Eu$_{3}$S$_{2}$F$_{4}$ in I4/mmm
functional: r²SCAN
ΔH$_{f}$: -3.40 eV atom⁻¹

VGeAs in P4/nmm
functional: r²SCAN
calculated density: 7.23 g/cm^3
decomposition energy (negative if stable): 164 meV atom⁻¹
cohesive energy (E$_{coh}$): 4.08 eV atom⁻¹
DOS(E$_{F}$): 0.27 per eV per atom

Cu$_{2}$As in Fm-3m
functional: a learned potential, at 300 K with vibrations, on a structure that the potential relaxed and DFT didn't
finite-temperature volume V at 300 K (MLIP, vibrations included): 15.40 A^3/atom
experiment: Cu2As (P4/nmm): volume 14.21 Å³/atom (diffraction)

B2 TiOs
functional: rev-vdW-DF2
bulk modulus B$_{0}$: 256 GPa